{"formula": "Bi2Ni", "sg": "C2/m, monoclinic", "case": "ε_[001] = +2.4%, uniaxial", "xc": "HSE06", "remark": "without LO-TO splitting", "highest optical phonon frequency at Γ [1/cm]": 210}
{"formula": "a-C0.43Si0.36H0.21 (density 2.476 g/cm³)", "xc": "r2SCAN+rVV10", "remark": "a learned potential made the glass", "Cahill–Pohl κ_min at 300 K [W/m·K]": 1.7, "high-temperature minimum thermal conductivity (Cahill model) [W/m·K]": 2.6, "longitudinal sound velocity vl [km s⁻¹]": 9.84, "transverse sound velocity [km s⁻¹]": 6.16}
{"formula": "BaCa2O5Pt", "sg": "Immm, orthorhombic", "xc": "r2SCAN+SOC", "spin-orbit-induced spin splitting in the valence band [meV]": 0.00, "valence-band spin-splitting coefficient α [eV Å]": 0.00, "CB spin splitting [meV]": 0.00, "conduction-band spin-splitting coefficient α [eV Å]": 0.00}
{"formula": "YBi2O4Cl", "sg": "P4/mmm", "xc": "r²SCAN", "calculated smallest same-k valence-to-conduction gap with SOC [eV]": 1.98}
{"formula": "BaCuS4Te2", "sg": "I-42m, tetragonal", "xc": "r²SCAN", "heat of formation [eV/atom]": -0.63}
{"formula": "Al2Se4Zn", "sg": "R3m, rhombohedral", "xc": "rev-vdW-DF2", "cell volume per atom [Å3/atom]": 23.1, "experiment": "Al2Se4Zn (I-4): volume 23.58 Å³/atom (diffraction)"}
{"formula": "Nb2VRu3", "sg": "Pmma", "xc": "r²SCAN", "reflectivity at 450 nm [%]": 62, "reflectivity at 550 nm [%]": 62, "reflectivity at 633 nm [%]": 61, "reflectivity at 650 nm [%]": 62}
{"formula": "BaLaCuTe2Se", "sg": "Cmcm", "xc": "r2SCAN+SOC", "remark": "The undoped crystal's own electrons and holes change the coefficient by 10 μV/K or more up to 10¹⁸ per cm³ at 900 K, and the second set's often at heavier doping and lower temperature too. Those values hang on the gap, and on giving electrons and holes the same relaxation time. r2SCAN usually makes a gap too narrow. HSE06 gives these bands a gap of 1.22 eV", "Seebeck coefficient S of the undoped material at 600 K [μV K⁻¹]": -191, "Seebeck coefficient S of the undoped material at 900 K [μV K⁻¹]": -188}
{"formula": "Al2Au8Ge", "sg": "C2/m, monoclinic", "xc": "r²SCAN", "real dielectric function ε1(633 nm)": -21, "ε2 at 633 nm": 21}
{"formula": "C3Ni2Ti4", "sg": "P-3m1, trigonal", "xc": "r²SCAN", "D_calc [g cm⁻³]": 5.60, "energy relative to competing phases [meV/atom]": 194, "cohesive energy (E_coh) [eV/atom]": 6.29, "density of states at the Fermi level [per eV per atom]": 0.31}
{"formula": "AgCuSb", "sg": "F-43m", "case": "-4.5% biaxial strain in the (001) plane", "xc": "PBEsol", "near-Fermi-level density of states (DOS, window half-width ≈ 0.2 eV) [states/eV per atom]": 0.338, "average electron speed at the Fermi level [10⁵ m/s]": 9.441, "mean biaxial stress (tension positive) [GPa]": -4.475}
{"formula": "Mg2Se4TeZn3", "sg": "Imm2, orthorhombic", "xc": "SevenNet-0 (machine-learned potential)", "cell volume per atom [Å3/atom]": 26.1}